DFT results

formula, symmetry, system, method, remark, result, measured
stannite Ag2CdGeSe4, I-42m, "(103) surface, ending in Ag over Se, from the bulk band edges", DFT-HSE06, -, CBM depth below vacuum 4.9 eV, -
AlHf6P2, "P-62m, hexagonal", -, DFT-r2SCAN, -, shortest Hf–Al bond length 2.64 Å; shortest Hf–P bond length 2.69 Å, -
tetragonal O3SrTi, -, "C interstitial migration, +4 charge state", RPA+ on HSE06's orbitals, "r2SCAN's value in the smaller cell, where this and the later corrections are taken, differs from the larger cell's by 0.23 eV; this method missed its lab check", 3D migration barrier 2.20 eV, -
Cu2LaSn2, "P21/m, monoclinic", -, DFT-r2SCAN, -, Fermi-level DOS projected onto La 5d orbitals (per eV per La atom) 0.54; Fermi-level DOS projected onto La 4f orbitals (per eV per La atom) 0.10; Fermi-level DOS projected onto Cu 3d orbitals (per eV per Cu atom) 0.11; Fermi-level DOS projected onto Sn 5s orbitals (per eV per Sn atom) 0.046; Fermi-level DOS projected onto Sn 5p orbitals (per eV per Sn atom) 0.36, -
Na6OTe2, Fm-3m, -, r²SCAN+rVV10, -, atomic volume 24 Å3/atom, -
Te replacing Si at the interface between C49-TiSi2(131) and Si(111), -, incorporated dose: 0.65x10^14 at/cm2, DFT-r2SCAN, the reference site may not be converged; an idealized interface; this method failed its lab check, "E_seg (from bulk Si) -2.23 eV; dopant segregation energy, C49-TiSi2 bulk to interface -2.36 eV", -
C12H12Br2MnN4O2, "C2/c, monoclinic", -, r²SCAN+rVV10, -, energy offset ΔE to the next same-spin valence band 0.00 eV, -
CdLi2Sn, "Fm-3m, cubic", -, PBEsol with spin–orbit coupling, -, superconducting gap Δ 0.29 meV; relative variation of the superconducting energy gap Δ 49 %; superconducting London penetration depth 40 nm; coherence length 430 nm; electronic heat capacity coefficient renormalised by electron-phonon coupling 4.4 mJ/(K² mol of formula units); spin-summed Fermi-level DOS 0.28 per eV per atom, -
Ag4Se4Zr, "I-42m, tetragonal", -, r²SCAN with spin–orbit coupling, -, "σ/τ (undoped, 900 K) 0.0020 ×10¹⁸ per Ω m s", -
CdSiSr, "P63/mmc, hexagonal", -, DFT-PBEsol, -, min. optical phonon freq. at Γ (imag. as negative) 49.47 cm-1, -
O3Y2, "Pbcn, orthorhombic", pressurized to 15 GPa, DFT-PBEsol, without LO-TO splitting, highest-frequency Γ mode without LO–TO splitting 627 cm-1, "O3Y2 (Ia-3) at ambient pressure: highest zone-centre phonon 592 cm⁻¹ (powder, Raman)"
Rh2O3(II)-type Ga2O3, -, substitutional Zn impurity at the Ga site, r²SCAN with HSE06 band edges, -, acceptor level (0/-) above Ev 1.49 eV; acceptor level (0/-) below Ec 2.81 eV, "Ga2O3 (β, C2/m): defect level above the valence band 0.79 eV (film, for Zn, deep acceptor, Zn on Ga site, Mg-Zn co-doped, optical absorption)"
ScTe6Tl3Y2, "C2/m, monoclinic", -, r²SCAN+rVV10, -, Tl 6s orbital occupancy per atom 1.9; DOS-weighted average of E − E_VBM over occupied Tl 6s states -5.60 eV; Tl 6p orbital occupancy per atom 1.0; Y 4d orbital occupancy per atom 1.8; Sc 3d orbital occupancy per atom 1.6; DOS-weighted average of E − E_VBM over occupied Sc 3d states -2.80 eV, -
CdOPbS, "P63mc, hexagonal", -, DFT-HSE06, -, computed band gap 2.7 eV, -
BaBrO6Rh, "P312, trigonal", -, DFT-HSE06, -, enthalpy of formation -0.8 eV/atom, -
MnTe, "P42/mnm, tetragonal", keeping the ZnTe lattice, DFT-HSE06, -, net magnetic moment μ 2.5 μB per atom, -